| crystal | symmetry | case | method | remark | result | experiment |
|---|---|---|---|---|---|---|
| Ba2Fe2O5 | Imma | - | r2SCAN+U | - | vibrational free energy (50 K) 51 meV/atom; vibrational free energy (100 K) 49 meV/atom; vibrational free energy (200 K) 36 meV/atom; vibrational free energy (298 K) 15 meV/atom; vibrational free energy (600 K) -90 meV/atom; vibrational free energy (1000 K) -287 meV/atom | - |
| boron subarsenide (B₆As) | - | interstitial hydrogen, under the most favorable growth conditions for the defect | r2SCAN with HSE06 band edges | - | formation energy with Fermi level in mid gap 1.85 eV | - |
| AgPO₄ | C2/c, #15 | - | r2SCAN meta-GGA | - | electron mass (at 2° from c) 2.4 m_e; electron mass (along b) 3.2 m_e; electron mass (at 2° from the normal to the bc plane) 28 m_e | - |
| ErAu | Pm-3m | - | revPBE | - | volume 23.2 Å³/atom | volume = 22.08 Å³/atom (diffraction) |
| CrZnAl2 | I-4m2 | - | r2SCAN meta-GGA | - | largest spin moment within a sphere 2.98 μB | - |
| MnInO₃ | P2₁/m, #11 | - | r2SCAN+U | - | electron density of states mass 0.53 m_e; effective density of conduction states at 300 K 9.5e+18 per cm³; distance to the next conduction band of its spin 0.80 eV; hole mass 2.6 m_e; hole density of states mass 7.9 m_e; effective density of valence states at 300 K 5.6e+20 per cm³ | - |
| β-NdIr₂Si₂ | - | - | r2SCAN meta-GGA | - | permittivity at 633 nm (ε1) -1.2; permittivity at 633 nm (ε2) 15 | - |
| Ba2Pd4CuGa3 | P-4m2 | - | r2SCAN meta-GGA | - | quadrupole coupling size (Cu) 9.01 MHz; highest NQR line (Cu) 4.50 MHz | - |
| Nb₂O₃ | C2/c, #15 | tantalum-on-niobium substitution, 12.5% Ta-doped | DFT (PBEsol) | - | density of states within about 0.4 eV of the Fermi level 0.272 states/eV per atom | - |
| BaCuO₂ | Cmcm, #63 | - | r2SCAN + spin-orbit coupling | - | orbital moments (spins along [1 0.01 0], Cu) 0.017 μB; orbital moments (spins along [1 0.01 0], O) -0.001 μB; orbital moments (spins along c, Cu) 0.035 μB; orbital moments (spins along c, O) -0.002 μB | - |
| HfIrIn | P-62m, #189 | - | r2SCAN meta-GGA | - | states at the Fermi level per eV per atom of its element (Hf 5d) 0.32; states at the Fermi level per eV per atom of its element (Ir 5d) 0.33; states at the Fermi level per eV per atom of its element (In 5s) 0.011; states at the Fermi level per eV per atom of its element (In 5p) 0.21 | - |
| Ti₃SiC₂ (0001) on a Zn (0001) substrate | - | - | r2SCAN+rVV10 | - | work of separation 3.25 J/m²; shortest distance across 2.62 Å; contact potential 0.64 eV | - |
| GaB₃P₄ | Cm, #8 | - | DFT (PBEsol) | doubtful | static dielectric constant 10.5 | - |
| Er2Ni2Sn | P4/mbm | - | DFT (PBEsol) | - | volume 18.5 Å³/atom | - |
| Ba3NpO6 | C2/m | - | r2SCAN+U | - | theoretical least direct gap 3.05 eV; theoretical band gap with spin-orbit coupling 2.56 eV | - |
| CrUSe₃ | Pnma, #62 | - | r2SCAN meta-GGA | - | magnetic moment 1.20 μB/atom | - |